NaDySe2 in R-3m | r²SCAN+rVV10 | mean vibrational wavenumber of the Na sublattice 149 1/cm | mean vibrational wavenumber of the Dy sublattice 104 1/cm | mean vibrational wavenumber of the Se sublattice 138 1/cm
C8H20N2O10 in P2_1/c | r²SCAN+rVV10 | average volume per atom 8.2 A^3/atom
a-NiNbMo (atomic ratio Ni:Nb:Mo = 60:31:9) | r²SCAN (remark: a learned potential made the glass) | ρ 9.042 g/cm³ | mean coordination number 12.137 | average bond length 2.660 Å | per-atom formation energy -0.058 eV per atom
RhCaK2O4 in P2/m | HSE06 | magnitude of the largest Rh magnetic moment within atomic spheres 0.57 Bohr magnetons | magnitude of the largest O magnetic moment within atomic spheres 0.12 Bohr magnetons
low-pressure Mg3BN3, -0.5% biaxial strain parallel to (11-20) | PBEsol | wavenumber of the lowest-lying optical phonon at the Brillouin zone centre (negative if imaginary) 46.90 1/cm
CaB2C2 in I4/mcm | PBEsol | G_Hill 100.1 GPa | VRH-averaged elastic modulus E 242.8 GPa | second-order elastic constant C11 442.1 GPa | second-order elastic constant C12 229.1 GPa | second-order elastic constant C13 19.69 GPa
IrNi14Mg in Amm2 | r²SCAN | net magnetization 0.65 T | P(EF) -68 %
Ti2O3 in C2/m | r²SCAN+U | me* (2° from [001]) 3.0 m0 | electron effective mass at 2° from the normal to the bc plane 5.6 m0 | effective electron mass in the b direction 6.9 m0
Hf2CdB3 in P-3m1, (0001) surface | r²SCAN | vacuum work function 4.52 eV
Ni2NbSe3 in P2_1/m | r²SCAN+rVV10 | Ni 3d partial density of states at the Fermi level per eV per Ni atom 0.92 | Nb 4d partial density of states at the Fermi level per eV per Nb atom 0.47 | Se 4p partial density of states at the Fermi level per eV per Se atom 0.37
P213 PtAl(100) on Pm-3m FeNi3(100) | r²SCAN+rVV10 | work of separation W_sep 3.84 J/m^2 | shortest distance across the interface 2.35 Å | contact potential difference Φ(PtAl) − Φ(FeNi3) -0.164 eV
TiAs in P-6m2 | r²SCAN | average volume per atom 17.6 A^3/atom
MnVP in Pnma | r²SCAN | mass density 6.34 g/cm³ | energy above the lowest-energy combination of other phases -39 meV/atom | atomisation energy per atom 4.51 eV per atom | D(EF) 0.60 per eV per atom
AlCuRb2P2 in Ibam | r²SCAN+rVV10 | Rb 4p electron count per atom (filled states) 6.0 | mean energy of the filled rubidium 4p states measured from the valence band edge -12.64 eV | Cu 3d electron count per atom (filled states) 9.8 | mean energy of the filled copper 3d states measured from the valence band edge -2.26 eV | Al 3p electron count per atom (filled states) 1.9 | P 3p electron count per atom (filled states) 4.4
perovskite CuSeO3 in Pnma | r²SCAN with spin–orbit coupling | spin part of the magnetisation 0.20 T; vs measured: saturation moment per atom 0.16 μB (powder, SQUID magnetometry in 1 T)
LaNi3Ge2 in P63/mmc | r²SCAN | hyperbolic spectral bandwidth Δ(ħω) 0.00 eV | ⟨ε2^inter⟩ (800–2500 nm) 28
Er2BaSi3O10 in P2_1/m | r²SCAN | Ba 5p electron count per atom (filled states) 5.9 | mean energy of the filled barium 5p states measured from the valence band edge -10.29 eV | Er 5d electron count per atom (filled states) 1.2 | mean energy of the filled erbium 5d states measured from the valence band edge -2.85 eV | Si 3p electron count per atom (filled states) 0.9 | mean energy of the filled silicon 3p states measured from the valence band edge -4.00 eV
trigonal Y2O2S, T = 600 K | r²SCAN | 3rd-order/2nd-order force ratio in percent for thermal displacements with classical statistics 20 | percentage contribution of four-phonon processes to the scattering of heat-carrying phonons 7 | percentage of κ_lat carried by phonon coherences 3
Pd4Sc2GeSi in Amm2 | r²SCAN | C44 77.9 GPa | C55 51.4 GPa | C66 78.3 GPa
Sc5Sb2As in Pnma | r²SCAN | N(EF) with SOC 0.72 per eV per atom
C18H30O2 in P-1 | r²SCAN+rVV10 | C11 15.9 GPa | C12 11.2 GPa | C13 5.7 GPa | C22 19.6 GPa | C23 5.5 GPa | C33 26.9 GPa
ordered PtSe0.5S0.5 in Fmmm | r²SCAN | calculated band gap Eg 0.43 eV
TiMoRu2 in Cmcm, on the lattice of TiTaRu2 | LDA | electronic density of states near the Fermi level (within about 0.2 eV) 1.032 states/eV per atom
Sr5CaTe6 in C2/m | r²SCAN+rVV10 | C11 67.4 GPa | C12 18.7 GPa | C13 26.1 GPa | C22 67.4 GPa | C23 26.1 GPa | C33 59.8 GPa